DFT results

r2SCAN+U predicts that the (001) face of BaMnO$_4$B in Pnma (top layer O, then B, 2 O, Ba and O, from the bulk band edges) has a surface ionization energy of 4.82 eV.
DFT-HSE06 predicts that the (20$\bar{1}$) face of ZrCu$_2$Te$_2$S in C2/m (top layer TeS, then Zr, from the bulk band edges) has a surface ionization energy of 4.80 eV.
EV93 gives a sheet of BaSbSe2F in P21/c (2 layers) a surface ionization energy of 5.20 eV.
DFT-HSE06 gives the (10$\bar{1}$4) face of chromium(III) sulfate in R$\bar{3}$ (top layer O, then CrO$_2$, from the bulk band edges) a surface ionization energy of 8.52 eV.
DFT-r2SCAN predicts that the (111) surface of Sr2CeO4 in Pbam has a surface ionization energy of 4.25 eV.
DFT-HSE06 predicts that the (10$\bar{1}$) face of ordered Zr$_{0.5}$Ti$_{0.5}$O$_2$ in P2/c (top layer O, then ZrTiO$_2$, from the bulk band edges) has a surface ionization energy of 8.09 eV.
DFT-r2SCAN predicts that the (103) face of cerium oxytelluride in I4/mmm (top layer O, then Ce, from the bulk band edges) has a surface ionization energy of 2.86 eV.
DFT-HSE06 gives the (001) face of K$_3$Os(SO$_2$)(CN)$_4$·H$_2$O in P$\bar{1}$ (top layer H (out of NH), then H, O, 2 K, 2 N, O, 2 C, N (out of NH) and S, from the bulk band edges) a surface ionization energy of 5.44 eV.
DFT-r2SCAN predicts that the (001) face of AuSrP in P2$_1$3 (13.1-Å-thick slab) has a surface ionization energy of 3.72 eV.
DFT-r2SCAN gives the (111) surface of pyrite-type SnO2 in Pa-3 a surface ionization energy of 8.02 eV. As measured, SnO2 (rutile, P42/mnm) has a surface ionisation energy of 8.5 eV.
DFT-r2SCAN gives the (21$\bar{3}$0) face of copper(I) thiocyanate in P6$_3$mc (top layer CuSCN, then CuSCN, from the bulk band edges) a surface ionization energy of 4.89 eV. As measured, CuSCN (P63mc) has a surface ionisation energy of 5.67 eV (film, UPS).
r2SCAN+D4 predicts that the (010) face of LaPTe in Pnma (8.0-Å-thick slab) has a surface ionization energy of 4.54 eV.
DFT-r2SCAN gives the (100) surface of Nb9VO25 in I-4 a surface ionization energy of 7.52 eV.
DFT-r2SCAN predicts that the (010) face of AlGa$_4$InSb$_6$ in Cm (13.1-Å-thick slab) has a surface ionization energy of 4.94 eV.
DFT-r2SCAN gives the (100) face of BeZn$_3$Se$_4$ in P$\bar{4}$3m (top layer half a plane of Zn, then 2 Se, from the bulk band edges) a surface ionization energy of 5.60 eV.
DFT-HSE06 predicts that the (010) face of AlAgTeSe in Cc (top layer AlSe, then AgTe, from the bulk band edges) has a surface ionization energy of 5.97 eV.